{"compound": "Hf₂Au₃", "system": "(110) film, about 7 Å thick, with Ag for the outermost Au", "method": "hybrid DFT (HSE06)", "calculated band gap [eV]": 0.00}
{"compound": "Ta2Se9", "space_group": "C2/c", "method": "r2SCAN+rVV10", "volume per atom [Å^3/atom]": 25.8}
{"compound": "monoclinic LaY₃Pd₄O₁₀", "space_group": "Pm", "system": "+2.4% biaxial strain in the (001) plane", "method": "hybrid DFT (HSE06)", "calculated band gap [eV]": 2.72}
{"compound": "tetragonal BaZrO₃", "space_group": "I4/mcm", "system": "barium-site lanthanum (La_Ba)", "method": "r2SCAN with HSE06 band edges", "remark": "further charges may be stable", "unpaired-spin count for q = +1": 0.00, "unpaired-spin count for q = 0": 1}
{"compound": "La4Si2O7Se3", "space_group": "I41/amd", "system": "Se on O's site, site 8e at 0 0.25 0.14", "method": "r2SCAN with HSE06 band edges", "E(0/2-) - E_VBM [eV]": 3.10, "E_CBM - E(0/2-) [eV]": 0.23}
{"compound": "Sr5Ca2Sn3N2", "space_group": "Cmmm", "method": "hybrid DFT (HSE06)", "calculated band gap [eV]": 0.00}
{"compound": "Co2FeO4", "space_group": "Imma", "method": "r2SCAN+U", "√⟨u_a²⟩ of Co at 298 K [Å]": 0.060, "rms vibrational amplitude of Co in the b direction at 298 K [Å]": 0.063, "rms displacement of Co along c at 298 K [Å]": 0.061, "√⟨u_a²⟩ of Fe at 298 K [Å]": 0.070, "rms vibrational amplitude of Fe in the b direction at 298 K [Å]": 0.062, "rms displacement of Fe along c at 298 K [Å]": 0.067}
{"compound": "cubic LaInO₃", "space_group": "Pm3̄m", "method": "HSE06+BSE", "remark": "doubtful", "binding energy Eb of the lowest-energy direct exciton [eV]": 0.456, "optical gap (lowest bright exciton) [eV]": 3.061}
{"compound": "amorphous Si₀.₅₀₆N₀.₄₉₄:H (15 at.% H, 2.571 g/cc)", "method": "r2SCAN+rVV10", "remark": "a learned potential made the glass", "Young's modulus of elasticity [GPa]": 171, "avg. bond length [Å]": 1.813, "formation energy E_f [eV atom⁻¹]": -0.738, "hydrostatic pressure P [GPa]": -1.6}
{"compound": "orthorhombic MnFe₂Ge₂", "space_group": "Pmma", "system": "(100) surface, MnFe-terminated, with FeGe₂ beneath", "method": "DFT (r2SCAN)", "E_vac − EF [eV]": 3.53}
{"compound": "cubic CuGeSb", "space_group": "P2₁3", "method": "PET-OMAD-S (machine-learned potential)", "lowest Γ-point phonon frequency excluding acoustic modes (imaginary reported as negative) [cm-1]": 56.57}
{"compound": "orthorhombic RhIrO₄", "space_group": "Cmmm", "method": "DFT (r2SCAN)", "ρλ figure of merit along the worst transport axis [×10⁻¹⁶ Ω m²]": 20.0}
{"compound": "tetragonal UPSe", "space_group": "P4/nmm", "method": "DFT (r2SCAN)", "Js [T]": 0.44, "spin polarisation at the Fermi level [%]": 78, "measured": "UPSe (I4/mmm): saturation moment per atom 0.3433 μB (5 K, spontaneous moment from easy-axis magnetisation)"}
{"compound": "MnGaGe", "space_group": "I4/mmm", "method": "hybrid DFT (HSE06)", "calculated band gap [eV]": 0.00}
{"compound": "trigonal RbLiSeCl₆", "space_group": "P312", "method": "r2SCAN+rVV10", "Bader partial charge averaged over Rb sites [e]": 0.89, "Bader partial charge averaged over Li sites [e]": 0.91, "Bader partial charge averaged over Se sites [e]": 1.31, "Bader partial charge averaged over Cl sites [e]": -0.52}
{"compound": "tetragonal SrY₄Ag₅", "space_group": "P4/mmm", "method": "WC", "volume per atom [Å^3/atom]": 23.9}
{"compound": "monoclinic IrSbP", "space_group": "P2₁/c", "system": "electrons", "method": "r2SCAN + SOC", "remark": "The undoped crystal's own electrons and holes change the coefficient by 10 μV/K or more up to 10¹⁸ per cm³ at 900 K, and the second set's often at heavier doping and lower temperature too. Those values hang on the gap, and on giving electrons and holes the same relaxation time. r2SCAN usually makes a gap too narrow. HSE06 gives these bands a gap of 1.39 eV", "maximum S²σ/τ at room temperature for abs(S) ≥ 100 μV/K [×10¹⁰ W/(m K² s)]": 17}
{"compound": "orthorhombic ScVRu", "space_group": "Cmcm", "method": "DFT (r2SCAN)", "ρλ figure of merit along the worst transport axis [×10⁻¹⁶ Ω m²]": 29.7}
{"compound": "monoclinic C₄H₁₄O₆P₂Sn", "space_group": "P2₁/c", "system": "electrons", "method": "r2SCAN + SOC", "highest power factor normalised by the relaxation time at room temperature [×10¹⁰ W/(m K² s)]": 9.5, "highest power factor normalised by the relaxation time at 600 K [×10¹⁰ W/(m K² s)]": 18, "highest power factor normalised by the relaxation time at 900 K [×10¹⁰ W/(m K² s)]": 20}
{"compound": "tetragonal CdGa₂SiAs₄", "space_group": "I4̄2m", "method": "r2SCAN+rVV10", "volume per atom [Å^3/atom]": 23.1}
{"compound": "TiSn2Se6", "space_group": "R-3", "method": "DFT (LDA)", "DOS near EF (about ±0.2 eV) [states/eV per atom]": 0.426}
{"compound": "Sn8Si7C", "space_group": "R3m", "method": "DFT (r2SCAN)", "volume per atom [Å^3/atom]": 25.8}
{"compound": "trigonal Hf₃S₄Se₂", "space_group": "P31m", "system": "sheet, 1 layer", "method": "r2SCAN+D3(BJ)", "E_vac − E_CBM [eV]": 4.96}
{"compound": "rhombohedral La₆Ir₂CoAu", "space_group": "R3", "system": "iridium-site manganese (Mn_Ir) (next to 1 Co and 6 La), 1 in 6", "method": "hybrid DFT (HSE06)", "remark": "doubtful: it includes the strain energy of another functional's geometry", "substitution energy [eV]": 1.98}
{"compound": "tetragonal Rb₃TlF₆", "space_group": "I4/mmm", "method": "DFT (r2SCAN)", "theoretical density [g cm⁻³]": 4.21}
{"compound": "monoclinic RbLiHgBr₄", "space_group": "P2₁/m", "method": "r2SCAN+rVV10 shifted to the HSE06 gap", "refractive index in the long-wavelength limit": 1.88, "electronic dielectric constant": 3.55, "optical constant n at 589 nm": 1.95, "optical anisotropy Δn in the long-wavelength limit": 0.156, "refractive-index anisotropy at 589 nm": 0.184, "constringence": 16}
{"compound": "cubic ZrW₂O₈", "space_group": "P2₁3", "method": "vdW-DF-cx", "isotropic shear modulus [GPa]": 29.8, "aggregate Young's modulus [GPa]": 80.9, "isotropic Poisson's ratio": 0.356, "c11 [GPa]": 146, "c12 [GPa]": 68.2, "c13 [GPa]": 68.2, "measured": "C11 161.8 GPa (0 K, resonant ultrasound), C12 75.5 GPa (0 K, resonant ultrasound)"}
{"compound": "AgPdGaO4", "space_group": "Imma", "method": "DFT (r2SCAN)", "E_above_hull [meV/atom]": 46, "E_coh per atom [eV atom⁻¹]": 4.00, "theoretical density [g cm⁻³]": 6.95}
{"compound": "NaEuHgSb", "space_group": "F-43m", "method": "r2SCAN+rVV10 shifted to the HSE06 gap", "refractive index in the long-wavelength limit": 4.86, "electronic dielectric constant": 23.6, "optical constant n at 589 nm": 5.63, "direct absorption onset at α = 1 μm⁻¹ [eV]": 0.81, "calculated absorption onset energy minus bandgap [eV]": 0.05, "direct absorption onset at α = 10 μm⁻¹ [eV]": 0.89}
{"compound": "triclinic Li₂Mn₃(BO₃)₃", "space_group": "P1̄", "method": "r2SCAN+U", "calculated minimum direct band gap [eV]": 0.80}
{"compound": "amorphous Si₁₇.₄B₇.₄Al₅.₃Ti₅.₃O₆₄.₅", "method": "DFT (r2SCAN)", "remark": "a learned potential made the glass", "ε(0)": 5.45}
{"compound": "monoclinic Co₂SnAs", "space_group": "P2₁/c", "method": "DFT (r2SCAN)", "plasma frequency ωp [eV]": 0.52, "r.m.s. Fermi speed [×10⁵ m/s]": 1.57, "ρλ [×10⁻¹⁶ Ω m²]": 346, "lowest plasma frequency ωp [eV]": 0.31, "plasma frequency along the direction where it is highest [eV]": 0.74, "resistivity × MFP along the best axis [×10⁻¹⁶ Ω m²]": 197}